r2SCAN gives BaGaN (space group C2/m) an energy above hull of 53 meV/atom, a cohesive energy of 3.85 eV/atom, a states at Fermi level of 0.24 per eV per atom, an unenhanced Sommerfeld coefficient of 1.71 mJ/(mol K²) and a density of 5.20 g/cm³.

r²SCAN+rVV10 gives Nb₂PdSe₄S₂ (space group C2/m, no. 12) an energy above hull of 7 meV/atom, a cohesive energy of 4.75 eV/atom, a states at Fermi level of 0.18 per eV per atom, an unenhanced Sommerfeld coefficient of 3.69 mJ/(mol K²) and a density of 5.78 g/cm³.

r2SCAN predicts that CaLaMg17 (space group R3m) has an energy above hull of 8 meV/atom, a cohesive energy of 1.91 eV/atom, a states at Fermi level of 0.42 per eV per atom, an unenhanced Sommerfeld coefficient of 19.0 mJ/(mol K²) and a density of 2.08 g/cm³.

r2SCAN gives Gd₆H₂C₃O (space group C2/m, no. 12) an energy above hull of 9 meV/atom, a cohesive energy of 5.48 eV/atom, a states at Fermi level of 0.20 per eV per atom, an unenhanced Sommerfeld coefficient of 5.8 mJ/(mol K²) and a density of 8.40 g/cm³.

r2SCAN gives Sc₂Pt₃Si₅ (space group Ibam, no. 72) an energy above hull of 36 meV/atom, a cohesive energy of 5.72 eV/atom, a states at Fermi level of 0.26 per eV per atom, an unenhanced Sommerfeld coefficient of 6.1 mJ/(mol K²), a density of 8.36 g/cm³ and a formation energy with spin-orbit coupling of -0.868 eV/atom.

r²SCAN+U predicts that Ra₄LuMn₃O₁₂ (space group R3̄m, no. 166) has an energy above hull of 1 meV/atom, a states at Fermi level of 0.50 per eV per atom, an unenhanced Sommerfeld coefficient of 23.6 mJ/(mol K²), a density of 8.37 g/cm³ and a formation energy with spin-orbit coupling of -2.651 eV/atom.

r2SCAN gives SrPtSn₂ (space group P2₁/m, no. 11) an energy above hull of 0.0 meV/atom, a cohesive energy of 4.31 eV/atom, a states at Fermi level of 0.40 per eV per atom, an unenhanced Sommerfeld coefficient of 3.72 mJ/(mol K²), a density of 8.22 g/cm³ and a formation energy with spin-orbit coupling of -0.795 eV/atom.

r2SCAN gives Nb6W5Mn (space group Immm) an energy above hull of 50 meV/atom, a cohesive energy of 6.81 eV/atom, a states at Fermi level of 0.57 per eV per atom, an unenhanced Sommerfeld coefficient of 16.1 mJ/(mol K²), a density of 12.72 g/cm³ and a formation energy with spin-orbit coupling of 0.008 eV/atom.

r²SCAN+rVV10 gives Ni2RhTe3 (space group P21/m) an energy above hull of 75 meV/atom, a cohesive energy of 4.10 eV/atom, a states at Fermi level of 0.69 per eV per atom, an unenhanced Sommerfeld coefficient of 9.72 mJ/(mol K²), a density of 7.87 g/cm³ and a formation energy with spin-orbit coupling of -0.231 eV/atom.

r2SCAN predicts that Ca₂PdP₂ (space group C2/m, no. 12) has an energy above hull of 62 meV/atom, a cohesive energy of 4.14 eV/atom, a states at Fermi level of 0.21 per eV per atom, an unenhanced Sommerfeld coefficient of 2.55 mJ/(mol K²) and a density of 4.04 g/cm³.

r2SCAN gives Ag₃Cu₂F₇ (space group I4/mmm, no. 139) an energy above hull of 51 meV/atom, a cohesive energy of 3.34 eV/atom, a states at Fermi level of 0.15 per eV per atom, an unenhanced Sommerfeld coefficient of 4.3 mJ/(mol K²) and a density of 6.20 g/cm³.

As measured, PdSn4 (Ccce) has a formation enthalpy of -0.2798 eV/atom. As measured, PdSn4 (Aea2) has a Sommerfeld coefficient of 7 mJ/(mol K²) (at low temperatures, by relaxation calorimetry, on a single crystal). r2SCAN predicts that PdSn₄ (space group Ccce, no. 68) has an energy above hull of 55 meV/atom, a cohesive energy of 3.58 eV/atom, a states at Fermi level of 0.32 per eV per atom, an unenhanced Sommerfeld coefficient of 3.75 mJ/(mol K²), a density of 8.00 g/cm³ and a formation energy with spin-orbit coupling of -0.142 eV/atom.

As measured, Fe3Ga4 (C2/m) has a Sommerfeld coefficient of 25.62 mJ/(mol K²) (at low temperatures, from the heat capacity, on single crystals) and a density of 7.58 g/cm³ (Fe3Ga4 type, monoclinic, direct density measurement). r2SCAN gives Fe₃Ga₄ (space group C2/m, no. 12) an energy above hull of 0.0 meV/atom, a cohesive energy of 3.73 eV/atom, a states at Fermi level of 0.35 per eV per atom, an unenhanced Sommerfeld coefficient of 5.81 mJ/(mol K²) and a density of 7.73 g/cm³.

r²SCAN+U predicts that quadruple perovskite PrCu₃Mn₄O₁₂ has an energy above hull of 0.0 meV/atom, a states at Fermi level of 0.15 per eV per atom, an unenhanced Sommerfeld coefficient of 6.8 mJ/(mol K²), a density of 6.32 g/cm³ and a net moment without 4f moments of 10.00 μB per formula unit.

r2SCAN predicts that Mg₂ZrNi₉ (space group R3̄m, no. 166) has an energy above hull of 10 meV/atom, a cohesive energy of 4.47 eV/atom, a states at Fermi level of 0.75 per eV per atom, an unenhanced Sommerfeld coefficient of 21.2 mJ/(mol K²) and a density of 7.33 g/cm³.

r2SCAN predicts that Mg₈Ga₂Al (space group Immm, no. 71) has an energy above hull of 38 meV/atom, a cohesive energy of 2.14 eV/atom, a states at Fermi level of 0.36 per eV per atom, an unenhanced Sommerfeld coefficient of 9.3 mJ/(mol K²) and a density of 2.65 g/cm³.

r2SCAN gives Hf₆ZnAl (space group P4/mmm, no. 123) an energy above hull of 44 meV/atom, a cohesive energy of 5.57 eV/atom, a states at Fermi level of 0.86 per eV per atom, an unenhanced Sommerfeld coefficient of 16.16 mJ/(mol K²), a density of 12.12 g/cm³ and a formation energy with spin-orbit coupling of -0.157 eV/atom.

r2SCAN gives Nb2CuSn (space group P4/mmm) an energy above hull of 67 meV/atom, a cohesive energy of 5.09 eV/atom, a states at Fermi level of 0.42 per eV per atom, an unenhanced Sommerfeld coefficient of 3.92 mJ/(mol K²), a density of 8.91 g/cm³ and a formation energy with spin-orbit coupling of -0.089 eV/atom.

r2SCAN gives IrPt₂Ga₈ (space group C2/m, no. 12) an energy above hull of 91 meV/atom, a cohesive energy of 4.15 eV/atom, a states at Fermi level of 0.25 per eV per atom, an unenhanced Sommerfeld coefficient of 6.5 mJ/(mol K²), a density of 10.54 g/cm³ and a formation energy with spin-orbit coupling of -0.392 eV/atom.

r2SCAN predicts that Hf₄PdCuP₂ (space group Pm, no. 6) has an energy above hull of 79 meV/atom, a cohesive energy of 5.94 eV/atom, a states at Fermi level of 0.51 per eV per atom, an unenhanced Sommerfeld coefficient of 9.52 mJ/(mol K²), a density of 11.52 g/cm³ and a formation energy with spin-orbit coupling of -0.911 eV/atom.

Experiment gives NiTeSe (kitkaite, hexagonal, P-3m1) a density of 7.19 g/cm³. r2SCAN gives NiTeSe (space group Pmn21) an energy above hull of 47 meV/atom, a cohesive energy of 3.38 eV/atom, a states at Fermi level of 0.07 per eV per atom, an unenhanced Sommerfeld coefficient of 0.51 mJ/(mol K²), a density of 6.97 g/cm³ and a formation energy with spin-orbit coupling of -0.224 eV/atom.

r²SCAN+rVV10 gives NpSb (space group Fm3̄m, no. 225) an energy above hull of 0.0 meV/atom, a cohesive energy of 4.74 eV/atom, a states at Fermi level of 0.20 per eV per atom, an unenhanced Sommerfeld coefficient of 0.92 mJ/(mol K²), a density of 9.48 g/cm³ and a formation energy with spin-orbit coupling of -0.818 eV/atom.

r2SCAN gives AcNp₂O₈ (space group C2/m, no. 12) an energy above hull of 69 meV/atom, a cohesive energy of 6.16 eV/atom, a states at Fermi level of 0.66 per eV per atom, an unenhanced Sommerfeld coefficient of 17.2 mJ/(mol K²), a density of 7.79 g/cm³ and a formation energy with spin-orbit coupling of -3.021 eV/atom.

r2SCAN predicts that SrNiAgGe (space group P4/nmm, no. 129) has an energy above hull of 89 meV/atom, a cohesive energy of 3.64 eV/atom, a states at Fermi level of 0.70 per eV per atom, an unenhanced Sommerfeld coefficient of 6.60 mJ/(mol K²) and a density of 6.20 g/cm³.